Calculated properties

Compound; Space group; System; Functional; Remark; Mean atomic volume [Å3/atom]; measured
AlHTe; Immm; -; r²SCAN; -; 31.6; -
NaTa(BO₃)₂; P3̄1c; -; r²SCAN; -; 11.1; -
TaNbGe; P3m1; -; PBEsol; -; 17.8; -
TlBiTi₂O₆; P4/mmm; -; r2SCAN+rVV10; -; 15.1; -
Pd₂CuH₂; I4/mmm; -; r²SCAN; -; 9.4; -
La₅S₈I₁₅; Cm; -; r²SCAN; -; 45.1; -
CaMg₄Pb₂Ge; P4/mmm; -; PBEsol; -; 25.5; -
rutile MgF2; P42/mnm; at 3 GPa; PBEsol; -; 10.6; MgF2 (P42/mnm) at ambient pressure: volume = 10.73 Å³/atom (diffraction)
SnNb₂O₆; P3̄1m; -; r2SCAN+rVV10; -; 13.7; SnNb2O6 (C2/c): volume = 12.87 Å³/atom (diffraction)
MgInGaTe₄; P3m1; -; HSEsol; -; 32.0; -
TiMo; Cmme; -; PBEsol; -; 15.8; -
B2 CsBr; -; -; r2SCAN+D3(BJ); -; 39.4; -
NaI; Fm-3m; -; PET-OMAD-S (machine-learned potential); -; 32.9; volume = 33.90 Å³/atom (diffraction)
alpha-LiMgN; F4̄3m; -; PET-OMat-S (machine-learned potential); -; 10.5; -
PbHfS3; Pnma; -; r2SCAN+rVV10; -; 23.5; volume = 23.40 Å³/atom (diffraction)
TiAs₂Se₅; C2; -; vdW-DF-cx; -; 23.5; -
c-BAs; -; -; PET-MAD-S 1.6+D3(BJ) (machine-learned potential); -; 13.5; volume = 13.63 Å³/atom (diffraction)
hcp Zn; P6₃/mmc; -; PBEsol; -; 14.2; volume = 15.21 Å³/atom (diffraction)
WHfS₄; I4̄; -; PBEsol; -; 22.3; -
hexagonal La2O3; P-3m1; at 8 GPa; PBEsol; -; 15.1; La2O3 (Ia-3) at ambient pressure: volume = 18.62 Å³/atom (diffraction)
NbHS₂; P6₃/mmc; -; rev-vdW-DF2; -; 15.1; -
Na₂Pd₂O₃; Imm2; -; r²SCAN; -; 14.7; -
ScRu₂Al; P4/mmm; -; r²SCAN; -; 14.7; -
ScMoRu₂; Fm3̄m; -; r²SCAN; -; 15.3; -
NaSi6; Cmcm; -; r²SCAN; -; 19.0; -
naquite (FeSi); -; P = 1.5 GPa; PET-OMAD-S (machine-learned potential); -; 10.6; -
fluorite-type PtAl₂; -; P = 4.5 GPa; r²SCAN; -; 16.7; PtAl2 (Fm-3m) at ambient pressure: volume = 17.20 Å³/atom (diffraction)
zinc-blende ZnTe; -; biaxial ε∥ = +0.8%, (001) plane; PBEsol; -; 28.1; unstrained ZnTe (F-43m): volume = 28.22 Å³/atom (diffraction)
wurtzite ZnS; -; -; r²SCAN; -; 19.5; volume = 19.81 Å³/atom (diffraction)
anatase TiO₂; I4₁/amd; biaxial ε∥ = +3%, (110) plane; GFN1-xTB (tight binding); -; 10.6; unstrained TiO2 (I41/amd): volume = 11.37 Å³/atom (298 K, diffraction)
CuAu-ordered Ga2PAs; P-4m2; -2% biaxial strain in the (001) plane; GFN1-xTB (tight binding); -; 22.7; -
TlMgBi; P4/nmm; -; SevenNet-0 (machine-learned potential); doubtful: it relaxed to a cell whose proportions differ from the given one's by over 8%; 32.3; -